Computed values

Compound & Symmetry & Case & Theory & Remark & Result & experimental value \\
\hline
Cu2BeSiS4 & I-42m & - & r2SCAN meta-GGA & - & mass density 3.66 g/cm^3; energy relative to competing phases 35 meV per atom; atomisation energy per atom 4.21 eV atom⁻¹ & - \\
alpha-VO(SO4) & - & - & r2SCAN+rVV10 & - & bulk modulus B0 69 GPa & - \\
KHgInO3 & P-1 & - & r2SCAN meta-GGA & - & bulk modulus B0 51 GPa & - \\
Th2PbSb & R-3m & - & linear response in PBEsol & - & EPC constant λ 0.26 & - \\
Li5Ca9(BO3)7F2 & P1 & - & r2SCAN meta-GGA & - & mean atomic volume 12 Å^3/atom & volume = 11.63 Å³/atom (296 K, diffraction) \\
NaPCO & R3m & - & SevenNet-0 (machine-learned potential) & without LO-TO splitting & highest phonon wavenumber at q = 0 (without LO–TO splitting) 1851 cm^-1 & - \\
CuAs2Cl & C2/m & - & HSE06 hybrid DFT & - & calculated bandgap energy 1.2 eV & - \\
half-Heusler TiIrSb & - & element: Sb & r2SCAN, harmonic & - & r2SCAN frequency of the lowest optical mode at Γ (negative values denote imaginary frequencies) 192 cm^-1; max. phonon frequency at q = 0 (r2SCAN, without NAC) 229 cm^-1; lowest wavenumber of the cell-doubling phonons calculated with r2SCAN (negative if imaginary) 89 cm^-1; r2SCAN most negative phonon frequency (0 if no imaginary modes) 0 cm^-1; maximum phonon frequency (r2SCAN) 288 cm^-1; ⟨ωph⟩ (r2SCAN) 181 cm^-1 & - \\
Nb4Mn4GaSb3 & P-43m & - & DFT (PBE) & - & maximum atomic magnetic moment μ_max 1.80 Bohr magnetons; magnetization 0.32 T; absolute spin polarisation at the Fermi level 91 %; ferromagnetic stabilization energy relative to the lowest competing magnetic order 58 meV per magnetic atom & - \\
Li3Ag & Fm-3m & - & r2SCAN meta-GGA & - & mean atomic volume 17 Å^3/atom & - \\
anhydrite (CaSO4) & - & - & HSE06 hybrid DFT & - & mean atomic volume 13 Å^3/atom & volume = 12.73 Å³/atom (diffraction) \\
zinc blende GaSb & - & - & r2SCAN meta-GGA & - & optical dielectric constant calculated with r2SCAN 15.80 & electronic permittivity = 14.44 (cubic, 298 K) \\
CdTlSb & Pnma & - & r2SCAN+rVV10 & - & mass density 8.46 g/cm^3; energy relative to competing phases -17 meV per atom; atomisation energy per atom 2.27 eV atom⁻¹; electronic density of states at the Fermi level N(EF) 0.01 per eV per atom & - \\
Li2Cd2In & P4/mbm & - & r2SCAN meta-GGA & - & solar absorptance of a flat surface 19 %; negative of the ratio of the real to the imaginary part of the permittivity at 300 nm 2.76; reflectance at 300 nm 78 %; luminous transmittance in daylight (10 nm film) 20 %; 300 nm reflectivity contrast between light polarizations 8 points & - \\
GaCrV2O6 & R3 & - & r2SCAN+U & - & mean atomic volume 10 Å^3/atom & - \\
Li4CuCl5 & P6_3mc & - & r2SCAN+rVV10 & - & electron band mass 0.55 m₀ & - \\